Computed values

With HSE06 hybrid DFT, we obtain for Li3ScNp2Se6 (C2/m) a calculated band gap of 1.21 eV. Calculations on C18H16S2 (P-1) with HSE06 hybrid DFT yield a calculated band gap of 2.41 eV. With r2SCAN meta-GGA, we obtain for Ba2PdCu (R3m) a calculated band gap of 0.00 eV. With DFT (PBEsol), we obtain for the (100) face of Zr2Zn3 (P4/mbm) (9.7 Å thin film) a calculated band gap of 0.00 eV. With r²SCANh, we obtain for Fe2BP3O12 (P63/m) (lattice parameters and atomic positions from r2SCAN+U) a calculated band gap of 3.58 eV. Calculations on MgCd3Te4 (P3m1) (+2% uniaxial strain along [1-100]) with TASK yield a calculated band gap of 2.20 eV. Calculations on a nanosheet of WMoS3Te (Cm) (thickness of 2 layers) with rev-vdW-DF2 yield a calculated band gap of 0.39 eV. With r²SCANh, we obtain for Bi3NbO7 (P-1) a calculated band gap of 3.49 eV. With rMS-RPBEl, we obtain for Ca2Ir3Si (R-3m) a calculated band gap of 0.00 eV. With HSE03, we obtain for a nanosheet of Pb2GeBr6 (P-31m) (thickness of 4 layers) a calculated band gap of 2.84 eV. Calculations on lithium borocarbide (LiBC) (P-6m2) with DFT-LDA yield a calculated band gap of 0.00 eV. With DFT-LDA, we obtain for indium monosulfide (InS) (I4/mmm) a calculated band gap of 0.00 eV. Experimentally, InS (orthorhombic, Pnnm) has a band gap of 2.11 eV (single crystal, 10 K, optical absorption). Calculations on KTP-type RbSc(AsO4)F with HSE06 hybrid DFT yield a calculated band gap of 6.28 eV. With HSE06 hybrid DFT, we obtain for arsenic trifluoride (AsF3) (Pna21) a calculated band gap of 6.71 eV. Calculations on WMoRu2 (Pmmm) with revTPSS yield a calculated band gap of 0.00 eV. Calculations on Sr2ZnAsP (P21/m) with HSE06 hybrid DFT yield a calculated band gap of 1.17 eV. Calculations on NiPtGe2 (P21/m) (in the CoNiGe2 lattice) with HISS+SOC yield a calculated band gap of 0.00 eV. With M08-HX, we obtain for Sn2OF2 (C2/m) a calculated band gap of 5.40 eV. With HSE06 hybrid DFT, we obtain for Cs2GeSi (P-42c) a calculated band gap of 1.96 eV. With r²SCAN+rVV10, we obtain for Ca2Al2Se5 (P-3m1) a calculated band gap of 1.34 eV. With r2SCAN meta-GGA, we obtain for CrPd14As (Amm2) a calculated band gap of 0.00 eV. With AM05, we obtain for SrAu3Ni2 (P6/mmm) a calculated band gap of 0.00 eV. Calculations on Ba2RhP (Amm2) with HSE06 hybrid DFT yield a calculated band gap of 0.00 eV. With r²SCAN+U+rVV10, we obtain for K5MnCl8 (Cmmm) a calculated band gap of 0.90 eV. With DFT-LDA, we obtain for BaCa7N4 (P21/m) a calculated band gap of 0.00 eV. With HSEsol, we obtain for MgMnSi (P4/nmm) (remark: not the ground state) a calculated band gap of 0.00 eV. With HSE06 hybrid DFT, we obtain for FePd2Se6 (C2/m) a calculated band gap of 0.00 eV. Calculations on AgAu2Cd4 (R-3m) with r2SCAN meta-GGA yield a calculated band gap of 0.00 eV. With DD-RSH-CAM, we obtain for Li3VS3Te (R3m) a calculated band gap of 3.71 eV. Calculations on NiGeF4 (C2/c) (under 3 GPa pressure) with HSE06 hybrid DFT yield a calculated band gap of 4.59 eV. With HSE06 hybrid DFT, we obtain for Ba2SH2 (P-3m1) a calculated band gap of 3.07 eV. Calculations on tetragonal calcium titanate (+1.5% strain applied along the [110] axis) with r²SCAN+D3(BJ) yield a calculated band gap of 2.72 eV. In experiments on unstrained CaTiO3 (perovskite, Pnma), the band gap is 3.56 eV.